First-principles data

GW (G0W0 from HSE06) predicts that cubic LaCuO3 has a VBM quasiparticle weight Z of 0.74 and a Z(CBM) of 0.70.

r2SCAN meta-GGA gives SrSnO3 (space group P21/m) a stiffness coefficient c44 of 38.4 GPa, a stiffness coefficient c55 of 27.8 GPa, a stiffness coefficient c66 of 59.3 GPa, a stiffness coefficient c15 of 27.4 GPa, a stiffness coefficient c25 of 8.6 GPa and a stiffness coefficient c35 of 30.2 GPa.

r2SCAN meta-GGA predicts that Y2Au3Ga2 (space group C2/m) has a plasma frequency ω_p of 3.89 eV, an rms band velocity at the Fermi level of 5.07 ×10⁵ m/s, a resistivity–mean free path product (ρλ) of 17.4 ×10⁻¹⁶ Ω m², an ω_p,min of 2.34 eV, a maximum Drude plasma frequency of 5.20 eV and a ρ_0λ along the best axis of 9.90 ×10⁻¹⁶ Ω m².

r2SCAN with spin–orbit coupling gives mobile electrons in Pb2PdBr6 (space group P21/c) (remark: The undoped crystal's own electrons and holes change the coefficient by 10 μV/K or more up to 10¹⁸ per cm³ at 900 K, and the second set's often at heavier doping and lower temperature too. Those values hang on the gap, and on giving electrons and holes the same relaxation time. r2SCAN usually makes a gap too narrow. HSE06 gives these bands a gap of 2.34 eV) a thermoelectric power (TEP) at 600 K with doping of 1e+18 per cubic centimetre of -732 μV/K, a thermoelectric power (TEP) at 600 K with doping of 1e+19 per cubic centimetre of -533 μV/K, a thermoelectric power (TEP) at 600 K with doping of 1e+20 per cubic centimetre of -335 μV/K and a thermoelectric power (TEP) at 600 K with doping of 1e+21 per cubic centimetre of -135 μV/K.

r2SCAN+rVV10 predicts that a-Ge32As7Se61 (remark: a learned potential made the glass) has a harmonic c_V at 500 K of 0.318 kJ/(kg K) and a harmonic c_V at 600 K of 0.320 kJ/(kg K).

r2SCAN meta-GGA predicts that Zr4NbNi5Sn5 (space group R3m) has a Zr 4d orbital occupancy per atom of 3.1, a centre of gravity of the occupied Zr 4d states with respect to the Fermi energy of -2.78 eV, a Nb 4d orbital occupancy per atom of 4.3, a centre of gravity of the occupied Nb 4d states with respect to the Fermi energy of -2.98 eV, a Ni 3d orbital occupancy per atom of 8.8 and a centre of gravity of the occupied Ni 3d states with respect to the Fermi energy of -2.86 eV.

HSE06 hybrid DFT gives the point defect V_In in Bi3In5S12 (space group C2/m) (Wyckoff site 2c, atomic coordinates 0, 0, 0.5) (remark: further charges may be stable) a trap level E_t − E_v (3-/+) of 0.67 eV and a trap depth E_c − E_t (3-/+) of 1.42 eV.

r2SCAN meta-GGA predicts that Ag2ZnGa3 (space group Pmm2) has an average Bader volume per Ag atom of 18.4 Å3, an average Bader volume per Zn atom of 14.3 Å3 and an average Bader volume per Ga atom of 17.7 Å3.

r2SCAN meta-GGA gives Ag2AuAl (space group I4/mmm) an ε_2 at 0.5 eV excluding the intraband (Drude) term of 51, an ε_2 at 0.75 eV excluding the intraband (Drude) term of 26, an ε_2 at 1 eV excluding the intraband (Drude) term of 42, an ε_2 at 1.25 eV excluding the intraband (Drude) term of 36, an ε_2 at 1.5 eV excluding the intraband (Drude) term of 18 and an ε_2 at 2 eV excluding the intraband (Drude) term of 14.

r2SCAN meta-GGA predicts that BaRh2GaAs (space group I4mm) has a principal component of the electric field gradient at the gallium site of 4.99 ×10²¹ V/m², an EFG asymmetry (Ga) of 0.00, a magnitude of the Ga quadrupole coupling constant of 20.7 MHz, a Ga NQR frequency ν_NQR (highest line) of 10.3 MHz, a principal component of the electric field gradient at the arsenic site of 0.26 ×10²¹ V/m² and an EFG asymmetry (As) of 0.00.

r2SCAN with HSE06 band edges predicts that the point defect N_Al in ordered Ga0.25Al0.75N (space group Pmn21) (Wyckoff site 2a, x = 0, y = 0.83, z = 0.5) has an unpaired electron count at charge +2 of 0.00, an unpaired electron count at charge +1 of 1, an unpaired electron count at charge 0 of 0.00, an unpaired electron count at charge -1 of 1, an unpaired electron count at charge -2 of 0.00 and an unpaired electron count at charge -3 of 1.

In the lab, CoF2 (P42/mnm) shows a refractive index of 1.524 (at 589 nm, middle principal value) and an electronic permittivity of 2.25 (rutile, single crystal, in the basal plane, 300 K, infrared reflectivity). r2SCAN+U shifted to the HSE06 gap predicts that rutile CoF2 has a n_∞ of 1.54, an optical dielectric constant of 2.38, a refractive index at 589 nm of 1.55, a double refraction at long wavelengths of 0.019, a Δn at 589 nm of 0.019 and an Abbe number V_d of 67.

r2SCAN meta-GGA predicts that SrPd5Si3 (space group Cmcm) has an ε_2 at 0.5 eV excluding the intraband (Drude) term of 63, an ε_2 at 0.75 eV excluding the intraband (Drude) term of 46, an ε_2 at 1 eV excluding the intraband (Drude) term of 34, an ε_2 at 1.25 eV excluding the intraband (Drude) term of 29, an ε_2 at 1.5 eV excluding the intraband (Drude) term of 28 and an ε_2 at 2 eV excluding the intraband (Drude) term of 15.

r2SCAN+rVV10 gives the (1 0 1) facet of C6H5O4N3 (space group P-1) a surface formation energy of 0.2 J m-2.

r2SCAN+rVV10 gives monolayer MoTe2 on PdTe2 an ideal work of separation (unrelaxed) of 0.287 J m-2, a sheet-to-surface distance of 3.649 Å, a WF of the contact of 4.797 eV and a vacuum-level shift ΔE_vac upon sheet adsorption of -0.257 eV.

r2SCAN meta-GGA predicts that MoCr22C6 (space group Fm-3m) has an average Bader volume per Mo atom of 14.3 Å3, an average Bader volume per Cr atom of 10.6 Å3 and an average Bader volume per C atom of 10.0 Å3.

r2SCAN+rVV10 predicts that ordered ZnSnSb0.5As1.5 (space group C2) (at 300 kelvin) has a κ_L along a of 13 W m-1 K-1, a κ_lat (b axis) of 12 W m-1 K-1 and a lattice thermal conductivity κ_l in the c direction of 13 W m-1 K-1.

HSE06 hybrid DFT gives SrPbCl2F2 (space group P4mm) an average volume per atom of 20 Å^3/atom.

r2SCAN+rVV10 predicts that KBiGeS4 (space group P21/c) has a specific heat capacity at constant volume c_V (T = 298 K) of 0.357 kJ/(kg K).

r2SCAN meta-GGA predicts that FeB-type ZrGe has an upshift of the highest-wavenumber Raman line at 1% compressive linear strain of 14.5 1/cm.

Experimentally, C28H32CdO9 (C2) has a volume of 9.73 Å³/atom (295 K, diffraction). r2SCAN+rVV10 predicts that C28H32CdO9 (space group C2) has an average volume per atom of 9 Å^3/atom.

r2SCAN meta-GGA predicts that RaAu2O4 (space group I41/a) has a ⟨q_Bader⟩(Ra) of 1.68 e, a ⟨q_Bader⟩(Au) of 1.14 e and a ⟨q_Bader⟩(O) of -0.99 e.

r2SCAN meta-GGA gives MgZn2Se3 (space group I-4m2) a reciprocal of the direction-averaged inverse hole effective mass of 0.371 m₀.

r2SCAN meta-GGA gives Yb4Ni13C4 (space group Cmmm) a magnetization M of 0.0 μB/atom.

r2SCAN meta-GGA predicts that K2EuF5 (space group Pnma) has an average volume per atom of 16 Å^3/atom.

r2SCAN meta-GGA gives YHf4S8 (space group R-3m) a ⟨q_Bader⟩(Y) of 1.95 e, a ⟨q_Bader⟩(Hf) of 2.07 e and a ⟨q_Bader⟩(S) of -1.28 e.

r2SCAN meta-GGA predicts that Hf2CuGe4 (space group Cmcm) has a ρ_calc of 10.05 g/cm^3, an energy relative to competing phases of -7 meV/atom, an E_coh per atom of 5.06 eV per atom and a total DOS at the Fermi energy of 0.26 per eV per atom.

r2SCAN+rVV10 with HSE06 band edges predicts that P6/mmm LaGa2(10-12) on Fm-3m NaBr(100) (remark: this method failed a lab check: a barrier's change between two metals on one substrate) has an n-type barrier height of 0.129 eV and a p-type barrier height of 5.21 eV.

Stillinger-Weber (force field) gives ordered Hg0.4Zn0.6Te (space group I-4m2) (+1.5% (001) biaxial strain) an energy relative to the unstrained structure of 2.756 meV/atom and an average of the two in-plane principal stresses (tension taken as positive) of 0.971 GPa.

r2SCAN with spin–orbit coupling predicts that C5H3ClN2O2 (space group P21/c) has a valence-band spin splitting of 0.00 meV, a valence-band spin-splitting strength α_v of 0.00 eV Å, a spin-splitting energy ΔE (CB) of 0.00 meV and a spin-splitting coefficient α_CB of 0.00 eV Å.

HSE06 hybrid DFT gives RbBeP (space group P63/mmc) a theoretical minimum direct band gap of 1.629 eV.

r2SCAN meta-GGA gives Er3Cu4Sn4 (space group Immm) an ε_1 at 633 nm of 5.1 and a dielectric loss factor ε″ at 633 nm wavelength of 18.